Formula; Space group; Theory; Remark; Formation energy [eV/atom]; experiment
As2O2S; C2/c; r2SCAN meta-GGA; doubtful: it relaxed to a cell whose proportions differ from the given one's by over 8%; -0.74; -
orthorhombic GeTe; -; r²SCAN+rVV10; -; -0.03; GeTe (R3m): formation enthalpy -49.5 kJ/mol, or -0.2565 eV/atom (powder, 298 K)